DFT results

DFT (r2SCAN) predicts that Co3In2Zn [P4/mmm] has a resistivity times mean free path along worst axis of 31.7 ×10⁻¹⁶ Ω m². DFT (r2SCAN) predicts that ordered Mg0.5Zn0.5O [Cm] (biaxial ε_∥ = -1.6%, (001) plane) has an electron effective mass of 0.30 m_e. DFT (r2SCAN) gives AlGe5La12 [Immm] a magnetisation of 0.014 T and a spin polarisation at Fermi level of -1 %. DFT (r2SCAN) gives NbO4Si [P1] a formation energy of -2.87 eV/atom. DFT (r2SCAN) gives NiGaAl [Pnma] a states at the Fermi level per eV per atom of its element (Ni 3d) of 0.37, a states at the Fermi level per eV per atom of its element (Ga 4s) of 0.044, a states at the Fermi level per eV per atom of its element (Ga 4p) of 0.30 and a states at the Fermi level per eV per atom of its element (Al 3p) of 0.23. r²SCAN+D3(BJ) gives β-tellurium trioxide (under uniaxial strain of +1.6% in the [0001] direction) a volume of 11.4 Å³/atom. Measurements on unstrained TeO3 (R-3c) find a volume of 11.27 Å³/atom (diffraction). SevenNet-l3i5+D3(BJ) (machine-learned potential) predicts that K2Na2SnO4 [C2/m] (on the lattice of K2Na2PbO4) has a lowest optical phonon at the zone centre (negative if imaginary) of 101.4 cm⁻¹. r²SCAN+rVV10 gives GaNbO5Sb [P-1] a formation energy of -2.20 eV/atom. r²SCAN+rVV10 with HSE06 band edges gives Pm-3m NbO(110) on I41/amd TiO2(101) (remark: this method failed a lab check: a barrier's change between two metals on one substrate) an electron barrier of 0.14 eV and a hole barrier of 3.45 eV. r²SCAN+rVV10 gives IrNi3Ti4 [R-3m] (biaxial ε_∥ = +0.8%, (0001) plane) a density of states within about 0.2 eV of the Fermi level of 1.163 states/eV per atom, an energy relative to the unstrained cell of 1.348 meV/atom and a mean in-plane stress, positive in tension of 2.014 GPa. PET-OMat-S+D3(BJ) (machine-learned potential) predicts that Ca4BiTe2Br [P2] has a bulk modulus of 38 GPa. DFT (r2SCAN) predicts that WO3 (tungsten trioxide) [Pnma] has a distance to the next valence band of 0.00 eV. DFT (r2SCAN) predicts that Ca2Ir3Rh [R-3m] has a plasma frequency of 3.89 eV, a rms Fermi velocity of 3.87 ×10⁵ m/s, a resistivity times mean free path of 14.5 ×10⁻¹⁶ Ω m², a lowest plasma frequency of 3.39 eV, a highest plasma frequency of 4.12 eV and a resistivity times mean free path along best axis of 13.1 ×10⁻¹⁶ Ω m². r²SCAN+rVV10 gives amorphous Hf-Al-Zr-O (cation ratio Hf:Al:Zr = 62:27:11) (remark: a learned potential made the glass) a density of 7.84 g/cm³. r²SCAN with HSE06 band edges gives the N_O defect in Sr2GaTaO6 (strontium gallium tantalate) [I4/m] (4e site (0, 0, 0.25)) (remark: further charges may be stable) a transition level below conduction band (+3/+2) of 4.99 eV, a transition level above valence band (+2/0) of 1.42 eV, a transition level below conduction band (+2/0) of 4.24 eV, a transition level above valence band (0/-1) of 1.80 eV and a transition level below conduction band (0/-1) of 3.86 eV. DFT (r2SCAN) gives the Si_i defect in 6H-Ba3CaO9Ru2 a binding energy of one added Si atom of 0.47 eV, a volume that one added Si atom takes up of 27.4 Å³ and a change of the cell's net moment with one Si atom added of 0.00 μB.